Calculated properties

r2SCAN gives rhombohedral Mn3FeSe6 (No. 146) a density of states at the Fermi level of 0.34 per eV per atom.
r2SCAN predicts that Zr2VAuN (P4/mmm) has a D(EF) with spin-orbit interaction of 0.38 per eV per atom.
r2SCAN+rVV10 gives Cs3ScU2Se6 (C2/m) a net spin moment of 0.50 μB per atom.
mBEEF gives a neutral S vacancy (site 1 of 2) in RbKSc2S4 (P-6m2) (32-atom cell) a net spin magnetisation per cell of 0.000 μ_B and a maximum local spin moment of 0.000 μ_B.
HISS predicts that trigonal TiTaGaC (No. 164) (-1.5% biaxial strain in the (0001) plane) has a volume of 13.4 A^3/atom.
r2SCAN+rVV10 predicts that monoclinic Sc6Bi5Sb (No. 12) has a minimum Sc–Sb interatomic distance of 2.94 Å and a minimum Sc–Bi interatomic distance of 2.98 Å.
r2SCAN predicts that monoclinic RbSc4S6 (No. 11) has an E_form of -2.13 eV/atom.
r2SCAN gives La2NiPN (P21/m) a principal EFG component Vzz at the Ni site of 11.9 ×10²¹ V/m², an electric field gradient asymmetry η at the nickel nucleus of 0.01, a Ni NQCC (absolute value) of 46.5 MHz, a highest nuclear quadrupole resonance frequency of nickel of 23.3 MHz, a principal EFG component Vzz at the P site of -2.27 ×10²¹ V/m² and an electric field gradient asymmetry η at the phosphorus nucleus of 0.08.
r2SCAN gives rhombohedral Mg6Al7 (No. 166) an E_form of -0.01 eV/atom.
r2SCAN+D3(BJ) predicts that trigonal InGa3Te2S2 (No. 156) (+2.25% shear strain between [1-100] and [11-20]) has a frequency of the lowest Γ-point optical mode (negative values denote imaginary frequencies) of 19.20 cm⁻¹.
r2SCAN predicts that orthorhombic CsRbZnF5 (No. 47) has a maximum sphere-projected spin moment of 0.30 μ_B.
r2SCAN+rVV10 gives Cmcm Y3Ge4(001) on P31c Si3N4(10-10) (remark: this method failed a lab check: work of separation) a work of separation (WoS) of 2.24 J/m2.
r2SCAN shifted to the HSE06 gap gives monoclinic CdSO4·H2O (No. 14) a long-wavelength limit of the optical refractive index n∞ of 1.63, an ε∞ of 2.66, a n at 589 nm of 1.65, an optical anisotropy Δn in the long-wavelength limit of 0.048, a birefringence at 589 nm of 0.049 and a reciprocal dispersive power of 72. When it is measured, the refractive index is 1.642 (powder, at 589 nm, greatest principal value, grain immersion in white light).
r2SCAN + SOC predicts that triclinic NaPO2F2 (No. 2) has a valence-band spin splitting Δv of 0.00 meV, a linear spin-splitting coefficient for holes of 0.00 eV Å, a spin splitting of the conduction band of 0.00 meV and a conduction-band spin-splitting constant α of 0.00 eV Å.
r2SCAN predicts that orthorhombic LaCuOS (lanthanum copper oxysulfide) (No. 67) has a volume of 18.3 A^3/atom. As measured, LaCuOS (P4/nmm) has a volume of 17.00 Å³/atom (diffraction).
r2SCAN predicts that Ba3PtAg (Cmmm) has an unscreened Drude plasma energy of 1.65 eV, an unscreened plasma energy (minimum over polarisation directions) of 1.52 eV, a lowest volume plasmon energy Ep of 2.75 eV, a transparency window width above the plasmon energy of 0.00 eV, a plasmonic FOM (−Re ε/Im ε) at 633 nm of 0.52 and an αs (opaque sample) of 50 %.
r2SCAN + SOC gives tetragonal V3Cr2Pd (No. 123) a magnetocrystalline anisotropy energy per unit volume of -0.52 MJ/m³, a magnetocrystalline anisotropy energy of -0.052 meV per magnetic atom and a spin magnetisation of 0.16 T.
HSE06 gives H(i) in cubic ZnBe3Te4 (No. 215) an ε(+/-) − Ev of 0.77 eV and an Ec − ε(+/-) of 1.94 eV.
SevenNet-l3i5 (machine-learned potential) predicts that hexagonal Ti3Ir2CoAl3 (No. 189) has a volume of 14.6 A^3/atom.
r2SCAN+rVV10 predicts that B2 strontium telluride has a shear modulus G of 16.4 GPa, a Young's modulus (Y) of 43.2 GPa, a Poisson ratio (ν) of 0.32, a ρ of 5.37 g/cc, a bulk modulus of 40.2 GPa and a universal anisotropy index (5G_V/GR + KV/KR − 6) of 9.5. In experiments on SrTe (Fm-3m), the bulk modulus is 40 GPa. In experiments on SrTe (rock-salt, Fm-3m), the density is 4.83 g/cm³.
r2SCAN gives orthorhombic NaBaP3O9 (No. 19) (at 300 K) a cubic anharmonic force as a percentage of the harmonic force at classical thermal displacements of 14.
r2SCAN gives monoclinic ZnAl2B2ON4 (No. 4) a calculated minimum direct band gap of 1.91 eV.
LDA gives 1T-palladium diselenide (remark: without LO-TO splitting) a highest optical phonon frequency at Γ of 232 cm⁻¹. Experiment gives PdSe2 (orthorhombic puckered pentagonal layered, Pbca) a highest zone-centre phonon of 271.5 cm⁻¹ (300 K, Raman).
r2SCAN with HSE06 band edges gives N(O) in orthorhombic UO2Cl2 (uranyl chloride) (No. 62) (site 4c at 0.33 0.25 0.29) (remark: further charges may be stable) an ε(3+/2+) − Ev of 0.22 eV, an Ec − ε(3+/2+) of 3.21 eV, an ε(2+/0) − Ev of 0.97 eV, an Ec − ε(2+/0) of 2.46 eV, an ε(0/-) − Ev of 1.06 eV and an Ec − ε(0/-) of 2.37 eV.